First-principles data

SrBaLi4 [P63mc] by r2SCAN -> mass density 2.04 g/cm³, formation energy ΔEcp relative to the most competing phases 4 meV per atom, cohesive energy 1.69 eV per atom, D(EF) 0.60 per eV per atom
AlNi [R-3m] by PET-OMAD-S (machine-learned potential) -> mean atomic volume 11.7 A^3/atom; vs experiment: AlNi (Pm-3m): volume = 11.96 Å³/atom (diffraction)
AlInSb2 [P3m1], (11-20) face, d_slab = 4.5 Å by HSE06@PBE -> surface ionisation energy 5.48 eV
TaAg2KSe4 [Ama2] by r2SCAN -> r2SCAN electronic dielectric constant 5.00
AlPS4 [I-4] by PBE0 -> theoretical band gap 4.08 eV
perovskite KZnF3 [Pm-3m] by PBE -> electron effective mass 0.45 m₀
WOBr4 [I4] by r2SCAN+rVV10 -> electron density-of-states effective mass 1.49 m₀, electron effective mass in the lightest direction 0.92 m₀, maximum directional electron effective mass 5.74 m₀, interband spacing to the next-higher band at the electron band edge 0.65 eV, DOS effective mass md* for holes 7.71 m₀, mh* along the lightest direction 2.18 m₀
Sn2Pb5Sr [I4/mmm], wavelength: 532, thickness: 10 by PBEsol, for the best-conducting or the mean polarisation -> lowest plasmon excitation energy (polarization-averaged or polarized along the best-conducting direction) 12.30 eV
A7 Sb, (0001) plane strained biaxially by +2%, remaining dimensions unchanged by optB88-vdW (remark: doubtful) -> density of states within about 0.2 eV of the Fermi energy 0.055 states/eV per atom
CsClO3 [P213] by PBE -> mass density 2.88 g/cm³, formation energy ΔEcp relative to the most competing phases 72 meV per atom, cohesive energy 3.04 eV per atom; vs experiment: CsClO3 (hexagonal, R3m): density = 3.57 g/cm³ (298 K)
Ga2V3 [P4/mbm] by PBE -> mass density 6.79 g/cm³, formation energy ΔEcp relative to the most competing phases 84 meV per atom, cohesive energy 4.40 eV per atom, D(EF) 0.52 per eV per atom
cubic BP, external pressure of 5 GPa by GW (G₀W₀@PBE) -> theoretical Eg^dir 4.371 eV; vs experiment: BP (F-43m): smallest direct gap = 4.25 eV (film, photo- and electroreflectance)
TiAu2Al [Fm-3m], on the lattice of ScAu2Al by PBEsol -> density of states within about 0.2 eV of the Fermi energy 0.613 states/eV per atom
NaLuS2 [R-3m] by r2SCAN -> compression modulus 52 GPa
CuBr [Fm-3m] by HSE06 -> theoretical Eg (direct) 3.71 eV; vs experiment: CuBr (F-43m): band gap = 2.94 eV (298 K)
AlGaP2 [P-4m2], +2.4% equibiaxial strain in (110) by PET-OMAD-S (machine-learned potential) -> strain-induced change in total energy 8.327 meV per atom, ⟨σ∥⟩ (tension positive) 2.691 GPa
Ir3Li [Imm2], (010) face by PBE -> surface energy 2.11 J/m2
TiSi [Cmcm] by r2SCAN -> net spin moment 0.00 Bohr magnetons per atom
FeMnZr [Imma] by PBEsol -> net spin moment 0.72 Bohr magnetons per atom
Pt2Lu5Sb [I4/mcm] by r2SCAN -> net spin moment 0.00 Bohr magnetons per atom
MnCaNa3O5 [P1] by r2SCAN -> E_f -2.01 eV per atom
Fe2YO4 [P2/m] by r2SCAN+U -> largest atom-resolved magnetic moment 3.86 Bohr magnetons, spontaneous magnetization 0.00 T, energy advantage of parallel spin alignment over the best alternative arrangement -65.2 meV per magnetic atom
Ag2LiPS4 [I-42m] by r2SCAN+rVV10 -> net spin moment 0.00 Bohr magnetons per atom
PdTl [P63/mmc] by r2SCAN -> width of the photon-energy interval showing hyperbolic behaviour 0.00 eV, C* (CIE L*C*h) 8, CIE L* 84, a* value 2, b* 8, minimum plasma energy over polarizations 5.00 eV